| compound | space group | system | method | result | measured |
|---|---|---|---|---|---|
| interface of β-Al0.75In0.5Ga0.75O3 with β-Ga2O3 grown on β-Ga2O3(001) | - | - | a dielectric-dependent hybrid with spin–orbit coupling | electron barrier from the first layer into the second -0.061 eV; calculated first layer's gap 4.990 eV; calculated second layer's gap 5.041 eV | - |
| SrNb2O3(PO4)2 | R-3m, rhombohedral | electrons as charge carriers | r²SCAN with spin–orbit coupling | Seebeck coefficient at 600 K (doping 1e+18 per cm³) -689 μV/K; Seebeck coefficient at 600 K (doping 1e+19 per cm³) -492 μV/K; Seebeck coefficient at 600 K (doping 1e+20 per cm³) -309 μV/K; Seebeck coefficient at 600 K (doping 1e+21 per cm³) -183 μV/K | - |
| Ti3Sn | Pm-3m, cubic | Lu at the Sn position (Lu_Sn), 1 in every 8 substituted | hybrid DFT (HSE06) | density of states within about 0.4 eV of the Fermi level 0.883 states/eV per atom | - |
| BaGa2O4 (barium gallate) | Imm2, orthorhombic | - | DFT (r2SCAN) | density 5.05 g/cm³; cohesive energy 5.15 eV/atom | - |
| Y3Au2Zn9 | Immm, orthorhombic | - | DFT (r2SCAN) | colour CIELAB (L*) 82; colour CIELAB (a*) 1; colour CIELAB (b*) 4; colour CIELAB (C*) 4 | - |
| La2Co | P-1, triclinic | - | DFT (r2SCAN) | plasma frequency 2.27 eV; rms Fermi velocity 2.98 ×10⁵ m/s; resistivity times mean free path 30.7 ×10⁻¹⁶ Ω m²; lowest plasma frequency 1.80 eV; highest plasma frequency 2.71 eV; resistivity times mean free path along best axis 22.7 ×10⁻¹⁶ Ω m² | - |
| Sr2MgIr2Ga | Ibam, orthorhombic | - | DFT (r2SCAN) | mean interband ε2 from 800 to 2500 nm 31 | - |
| LiScF4 | I41/a | (112) surface, ending in F over F and F, from the bulk band edges | DFT (r2SCAN) | surface electron affinity 2.60 eV | - |
| InVO4 | Cmcm | - | PBE+D3 | lattice constant a 5.782 Å; lattice constant b 8.551 Å; lattice constant c 6.674 Å | a = 5.733, b = 8.501, c = 6.559 Å (powder XRD, on the paper's own axes) |
| BiTe2 | C2/m, monoclinic | (201) surface plane, Te-terminated, with Te and 2 Te beneath | r²SCAN+rVV10 | tensile surface stress averaged over directions 0.9 N/m | - |
| Cu2SnSiAs4 | I-42m, tetragonal | - | hybrid DFT (HSE06) | calculated band gap 0.00 eV | - |
| YIrIn4 | Pmma, orthorhombic | - | DFT (r2SCAN) | interband ε2 (3 eV) 15; interband ε2 (5 eV) 7.8 | - |